Simulation summary

## AuK₅O₂Se (P4/mmm), on the lattice of K5AuO2Te
DFT-HSE06 results
lowest zone-center optical phonon frequency (negative if imaginary): 52.62 1/cm

## Ca₂NpRb₃S₆ (C2/m)
r²SCAN+rVV10 results
average partial charge on rubidium by Bader partitioning: 0.80 e
average partial charge on calcium by Bader partitioning: 1.52 e
average partial charge on neptunium by Bader partitioning: 2.08 e
average partial charge on sulfur by Bader partitioning: -1.25 e

## trigonal Ti₂O(01-11)/orthorhombic AlInN₂(100) [wurtzite (11-20)] interface
r²SCAN+rVV10 results
shortest interfacial contact distance: 1.87 Å
interface dipole (ID): 0.04 eV

## Na₂O₄SiZn (Pna2₁)
DFT-r2SCAN results
remark: signs depend on the cell's orientation
electrooptic constant r42: 1.23 pm/V
electrooptic constant r23: 0.68 pm/V
electrooptic constant r51: -0.66 pm/V
electrooptic constant r13: -0.53 pm/V
electrooptic constant r33: -0.03 pm/V

## ScZnZr (P4/nmm)
DFT-PBEsol results
average DOS within approximately ±0.2 eV of the Fermi level: 0.946 states/eV per atom
Voigt–Reuss–Hill shear modulus: 42.28 GPa
E_VRH: 108.8 GPa
C11: 131.5 GPa
C12: 53.29 GPa
C13: 71.67 GPa

## Mn₂PdPt (P4/mmm)
DFT-HSE06 results
remark: not the ground state
computed bandgap: 0.00 eV

## BaLaAu2Sb2 (P63/mmc)
r²SCAN+rVV10 results
unsigned quadrupole coupling constant (QCC) of La: 23.9 MHz
position of the highest-frequency peak in the lanthanum NQR spectrum: 5.13 MHz
antimony electric field gradient (Vzz): -19.4 ×10²¹ V/m²
(Vxx − Vyy)/Vzz at the Sb site: 0.00
unsigned quadrupole coupling constant (QCC) of Sb: 255 MHz
position of the highest-frequency peak in the antimony NQR spectrum: 76.5 MHz

## Sr3Te2S (P-3m1)
r²SCAN+rVV10 and r²SCAN results
electron Fröhlich parameter αe: 1.52
electron polaron binding energy Ep: 39 meV
electron polaron mass: 0.51 m₀
hole Fröhlich coupling constant: 1.80
hole polaron binding energy: 47 meV
hole effective mass including the polaron correction: 0.88 m₀

## P₂Se₆Zr (R3)
DFT-HSE06 results
computed smallest direct band-gap energy Eg,dir: 2.52 eV

## Cr₅O₁₈Sr₉ (Cmc2₁)
r²SCAN+U results
V/N: 13.7 Å³/atom
observed: volume 13.70 Å³/atom (diffraction)

## As₃Mg₂PSn₂ (C2)
r²SCAN+rVV10 and r²SCAN results
electron Fröhlich parameter αe: 0.149
electron polaron binding energy Ep: 5.3 meV
electron polaron mass: 0.11 m₀
hole Fröhlich coupling constant: 0.287
hole polaron binding energy: 10 meV
average ħω_LO: 35 meV

## GeIn₂Ni₂ (P-3m1)
DFT-r2SCAN results
computed bandgap: 0.00 eV

## BaHgI₂O₂Pb (Cm)
r²SCAN+rVV10 shifted to the HSE06 gap results
refractive index n for 589 nm light polarised at 46° to the c axis: 2.31
refractive index along the b axis at 589 nm: 2.35
refractive index for 589 nm light polarised at an angle of 12° to the a-axis: 2.42

## In₂PSb (I-42d), at 300 K
r²SCAN+rVV10 results
frequency at which the normalised accumulated lattice thermal conductivity reaches 50%: 30 1/cm
frequency at which the normalised accumulated lattice thermal conductivity reaches 90%: 80 1/cm

## S₂Zr (P6₃mc), O(S), site 2a at 0 0 0.12, in the growth that favours it most
r²SCAN+rVV10 with HSE06 band edges results
midgap formation energy: 0.70 eV

## FMoO₄Sm (P2₁/c)
DFT-r2SCAN results
remark: without LO-TO splitting
top zone-centre optical mode: 990 1/cm

## α-B₅CsO₈
DFT-r2SCAN results
energy above the convex hull: 0.0 meV atom⁻¹
cohesive energy: 6.47 eV/atom
volumetric mass density: 2.98 g cm⁻³

## AlMoPt₆ (P4/mmm)
DFT-r2SCAN results
maximum ρλ over the transport axes: 27.2 ×10⁻¹⁶ Ω m²
spin polarization of the current: 49 %

## CaGa₂N₂ (R-3m)
DFT-HSE06 results
computed smallest direct band-gap energy Eg,dir: 2.35 eV

## Hf₂MgN₂S₂ (R-3m)
DFT-HSE06 results
computed bandgap: 2.55 eV

## C₂Nb₂Ti (C2/c)
DFT-r2SCAN results
V/N: 12.9 Å³/atom

## Pr₇Pt₃ (P6₃mc)
r²SCAN with the coupling to phonons results
electronic heat capacity coefficient γel (r2SCAN functional): 33.52 mJ/(mol K²)

## LuPb₃ (110) surface (Pm-3m)
DFT-r2SCAN results
γ_surf: 0.42 J/m^2

## Ca3Bi2Fe2O9 (Cmc21)
DFT-r2SCAN results
Wulff area ratio A_{hkl}/A_total for the dominant form: 89 %